PET-OMAD-S (machine-learned potential) predicts that gamma-MgH2 [Pbcn] (started as Pca21) has an incompressibility of 50 GPa. In the lab, it shows a bulk modulus of 44 GPa (295 K). r2SCAN+rVV10 predicts that C<sub>4</sub>H<sub>14</sub>F<sub>6</sub>N<sub>8</sub>S<sub>2</sub>Si [P-1, no. 2] has an electron band mass of 2.70 m_e. r2SCAN predicts that HgIn [R-3m] has an average Bader volume of Hg of 27.9 Å3 and an average Bader volume of In of 23.6 Å3. r2SCAN+U gives La<sub>2</sub>ScTiO<sub>6</sub> [P2<sub>1</sub>/c, no. 14] a shear elastic modulus of 57.0 GPa, a Young's modulus (Y) of 154 GPa, a Poisson's ratio ν of 0.35, a mass density of 5.98 g/cm^3, a bulk modulus of elasticity of 166 GPa and a universal anisotropic index of 1.3. r2SCAN+rVV10 gives CaLa<sub>2</sub>Te<sub>4</sub> [I-42d, no. 122] a root-mean-square displacement of calcium along the c axis at 298 K of 0.169 Å, a √⟨u_⊥c²⟩ of Ca at 298 K of 0.110 Å, a root-mean-square displacement of lanthanum along the c axis at 298 K of 0.096 Å, a √⟨u_⊥c²⟩ of La at 298 K of 0.100 Å, a root-mean-square displacement of tellurium along the c axis at 298 K of 0.102 Å and a √⟨u_⊥c²⟩ of Te at 298 K of 0.099 Å. rigid-ion Morse (force field) predicts that Ba<sub>2</sub>Si<sub>3</sub>O<sub>8</sub> (dibarium trisilicate) [P2<sub>1</sub>, no. 4] ((001) plane strained biaxially by +1.5%) has a mean atomic volume of 16 Å³/atom. Experiment gives unstrained Ba2Si3O8 (P21) a volume of 15.67 Å³/atom (diffraction). r2SCAN+U gives elpasolite-type K<sub>2</sub>LiFeF<sub>6</sub> [Fm-3m, no. 225] a hull distance of 0.0 meV/atom and a mass density of 3.32 g/cm^3. PBEsol gives Sc<sub>5</sub>Co<sub>4</sub>Pd [P4/mmm, no. 123] (remark: without LO-TO splitting) a highest-frequency Γ mode without LO–TO splitting of 307 cm⁻¹. GFN1-xTB (tight binding) gives Al<sub>4</sub>BAs<sub>5</sub> [I-4m2, no. 119] a min. optical phonon freq. at Γ (imag. as negative) of 14.97 cm⁻¹. r2SCAN + spin-orbit coupling gives Zr2N2Se [P63/mmc] (remark: The undoped crystal's own electrons and holes change the coefficient by 10 μV/K or more up to 10¹⁸ per cm³ at 600 K and up to 10¹⁹ at 900 K, and the second set's often at heavier doping and lower temperature too. Those values hang on the gap, and on giving electrons and holes the same relaxation time. r2SCAN usually makes a gap too narrow) a 300 K intrinsic carrier concentration of 3.8e+13 per cm³, a 600 K intrinsic carrier concentration of 7e+16 per cm³ and a 900 K intrinsic carrier concentration of 1.2e+18 per cm³. HSE06 predicts that a neutral Pt<sub>Sc</sub> center in ScPt<sub>2</sub>Zn [I4/mmm, no. 139] (32-atom cell, μ<sub>i</sub> = μ<sub>i</sub>(pure element)) (remark: doubtful: it includes the strain energy of another functional's geometry) has a formation energy E<sub>f</sub> of 2.0 eV. r2SCAN+rVV10 gives Sr<sub>3</sub>TaAs<sub>3</sub>O [Pnma, no. 62] an elastic modulus c<sub>11</sub> of 101 GPa, an elastic modulus c<sub>12</sub> of 24.2 GPa, an elastic modulus c<sub>13</sub> of 19.5 GPa, an elastic modulus c<sub>22</sub> of 113 GPa, an elastic modulus c<sub>23</sub> of 32.3 GPa and an elastic modulus c<sub>33</sub> of 84.6 GPa. r2SCAN gives LaZn<sub>3</sub>In [Cmme, no. 67] an interband contribution to ε<sub>2</sub> at 0.5 eV of 50, an interband contribution to ε<sub>2</sub> at 0.75 eV of 37, an interband contribution to ε<sub>2</sub> at 1 eV of 28, an interband contribution to ε<sub>2</sub> at 1.25 eV of 22, an interband contribution to ε<sub>2</sub> at 1.5 eV of 17 and an interband contribution to ε<sub>2</sub> at 2 eV of 20. r2SCAN predicts that Ca<sub>2</sub>Th<sub>4</sub>P<sub>5</sub> [P-3m1, no. 164] has an intermediate principal plasma energy normalized to the largest of 1, an integrated solar absorptance A<sub>sol</sub> of an optically flat surface of 55 %, a daylight transmittance at a film thickness of 200 nm of 1 %, a localized surface plasmon resonance quality factor −ε<sub>1</sub>/ε<sub>2</sub> at 555 nm of 0.00, a spectral reflectance at 555 nm of 24 % and a difference in %R between polarizations (λ = 555 nm) of 1 points. r2SCAN+D3(BJ) gives H<sub>2</sub>P<sub>2</sub>ZrO<sub>6</sub> [P-3, no. 147] a unit-cell parameter a of 5.429 Å, a mass density of 3.050 g/cm^3, a mean distance to the closest neighbouring atom of 1.525 Å and an average distance d<sub>avg</sub> from P to the 4 nearest atoms of 1.490 Å. Experimentally, it has a = 5.418, c = 5.579 Å (α, powder diffraction). r2SCAN predicts that MgAl<sub>6</sub>O<sub>10</sub> [Cm, no. 8] has an effective hole mass parallel to a of 1.5 m_e and a hole effective mass along the b axis of 8.6 m_e.